Simulation summary

Th2FeB10 [Pbam] by DFT-r2SCAN => Th 6d PDOS at E_F (states/eV/Th atom) 0.29, Th 5f PDOS at E_F (states/eV/Th atom) 0.25, Fe 3d PDOS at E_F (states/eV/Fe atom) 0.87, B 2p PDOS at E_F (states/eV/B atom) 0.085
C₂₂H₁₄N₂O₂S [No. 15], +1.6% biaxial strain in the (100) plane by HSE06+D3(BJ) => computed direct band gap 2.453 eV
SrCa5 [Cm] by DFT-r2SCAN => average Sr Bader charge 0.76 e
MgAg3Al3 [R-3] by DFT-r2SCAN => density of states at the Fermi energy 0.24 per eV per atom
Ti2Pd3 on GaP(110) by DFT-r2SCAN => interface energy 0.43 J m⁻²
potassium tetrafluorobromate [No. 140] by HSE06+D3 => atomic volume 17.4 A^3/atom [experiment: volume = 17.61 Å³/atom (diffraction)]
Bi₂GaSe₄Cl [No. 12] by r2SCAN+rVV10 => per-atom electron population of the occupied Bi(6s) states 1.9, occupied Bi 6s band center relative to the valence band maximum -10.00 eV, per-atom electron population of the occupied Bi(6p) states 2.2, per-atom electron population of the occupied Ga(4s) states 1.1, occupied Ga 4s band center relative to the valence band maximum -6.64 eV, per-atom electron population of the occupied Ga(4p) states 1.8
Y₃P₂Se [No. 164], (101̄0) slab, terminated by Y (out of YP), with P (out of YP) and YSe beneath by DFT-r2SCAN => E_vac − E_F 2.94 eV
CsNiPu₂Se₄ [No. 63] by r2SCAN+rVV10 => free-carrier plasma frequency 0.88 eV, RMS Fermi velocity 1.51 ×10⁵ m/s, ρλ 106 ×10⁻¹⁶ Ω m², minimum plasma frequency 0.52 eV, ω_p,max 1.06 eV, ρλ product along the best axis 65.8 ×10⁻¹⁶ Ω m²
RbKMg2P2 [P4mm] by r2SCAN+rVV10 => density of states effective mass for electrons 0.23 m₀, CB effective density of states at 300 K 2.8e+18 per cm³, energy difference between the first and second conduction bands 0.10 eV, m_h* 0.93 m₀, DOS effective mass m*_DOS (holes) 2.6 m₀, VB effective density of states at 300 K 1.1e+20 per cm³
Pt₂ZnIn₂ [No. 164] by DFT-r2SCAN => ρλ product along the least favorable axis 15.6 ×10⁻¹⁶ Ω m²
γ′-vanadium pentoxide [No. 62] by DFT-r2SCAN => average longitudinal optical (LO) phonon energy 86 meV
MgNiZn [No. 74] by PBEsol+DMFT => maximum dynamically screened moment of a d shell in the paramagnetic state 0.045 μB, largest instantaneous d-shell magnetic moment 0.891 μB, QP mass enhancement 1.163
MgHfO3 [R3c] by DFT-HSE06 => computed energy band gap 6.93 eV
CeSnBr₆ [No. 12] by r2SCAN+rVV10 => E_f -1.38 eV per atom
V₅Pb [No. 65] by r2SCAN+SOC => atomic volume 14.8 A^3/atom